{"formula": "MoReS₂Se₂", "sg": "Cm, #8", "case": "isolated sheet, 2-layer", "xc": "PBE+D3(BJ)", "cleavage energy [J/m2]": 0.6}
{"formula": "CuCrCl₄", "sg": "P4/mmm, #123", "xc": "r2SCAN with spin-orbit coupling in second variation", "orbital moment of the most magnetic atom in r2SCAN [μB]": -0.028}
{"formula": "rocksalt ZrC", "xc": "PBEsol", "density of states within about 0.4 eV of the Fermi level [states/eV per atom]": 0.159, "shear modulus (Hill average) [GPa]": 170.5, "Young's modulus (Hill average) [GPa]": 412.6, "elastic constant C11 [GPa]": 497.1, "elastic constant C12 [GPa]": 106.9, "elastic constant C44 [GPa]": 155.9, "experiment": "shear modulus 178 GPa (B1, 300 K), Young's modulus 406.7 GPa (cubic, ceramic, ASTM E1876 dynamic Young's modulus measurement), C11 472 GPa (cubic, single crystal, 298 K), C12 98.7 GPa (single crystal, 298 K, carbon-deficient, ZrC0.89 to ZrC0.94), C44 159.3 GPa (single crystal, 298 K, carbon-deficient, ZrC0.89 to ZrC0.94)"}
{"formula": "Li3MgPd2Ge2", "sg": "P3m1", "xc": "r2SCAN", "net magnetic moment [μB/atom]": 0.0}
{"formula": "rhombohedral Al₄C₃", "sg": "R-3m, #166", "case": "at 4 GPa", "xc": "PBEsol", "volume [Å³/atom]": 11, "experiment": "Al4C3 (R-3m) at ambient pressure: volume 11.42 Å³/atom (diffraction)"}
{"formula": "BPS₄", "sg": "I-4, #82", "xc": "PET-OMAD-S (machine-learned potential)", "elastic constant C44 [GPa]": 35.55, "Poisson's ratio (Hill average)": 0.207, "longitudinal speed of sound in a polycrystal [km/s]": 5.785, "transverse speed of sound in a polycrystal [km/s]": 3.516, "elastic Debye temperature [K]": 436.3}
{"formula": "FeB-type MnB", "sg": "Pnma", "case": "(001) surface, 6.2 Å film", "xc": "LDA", "remark": "doubtful: it includes the strain energy of another functional's geometry", "surface energy [J/m2]": 4.0}
{"formula": "ThTe₃", "sg": "Cmcm, #63", "xc": "rev-vdW-DF2", "net magnetic moment [μB/atom]": 0.0}